In the lab, unstrained CeO2 (Fm-3m) shows a volume of 13.18 Å³/atom (298 K, diffraction).
Q: What does WC give for ceria (CeO2) (space group Fm-3m, cubic) (-0.75% biaxial strain in the (001) plane)?
A: The volume is 13.1 Å³ per atom.

As measured, CuSe2Y (trigonal, P-3) has a density of 5.57 g/cm³ (X-ray).
Task: estimate the r2SCAN+rVV10 result for CuSe2Y (space group P2/m, monoclinic).
Answer: density 5.67 g/cm³, energy above competing phases 9 meV/atom and cohesive energy 4.89 eV/atom

Q: What does PBE+D3(BJ) give for an isolated sheet of vanadium diselenide (space group P-3m1, trigonal) (4 layers)?
A: The mean distance to the nearest neighbour is 2.473 Å, the height between the outermost atoms is 21.14 Å and the mean spacing of the layers is 5.990 Å.

Task: estimate the GGA-PBE result for BeEuHSb (space group P4/nmm, tetragonal).
Answer: volume 18.0 Å³ per atom

Q: What does r2SCAN, of the electrons alone, at long wavelengths give for HP2W (space group R-3m, rhombohedral)?
A: The birefringence is 1.858 and the refractive index is 4.015.

Q: What does PBE with spin-orbit coupling give for As4PbRh6 (space group P-6m2, hexagonal)?
A: The mean spin splitting at the Fermi level in PBE is 44 meV.

Task: estimate the r²SCAN result for GdHS2 (space group P2_1/m, monoclinic).
Answer: volume 19.7 Å³ per atom

Q: What does DD-r2SCANH with spin-orbit coupling give for BaKO4Ta (space group I4mm, tetragonal)?
A: The calculated band gap is 4.58 eV.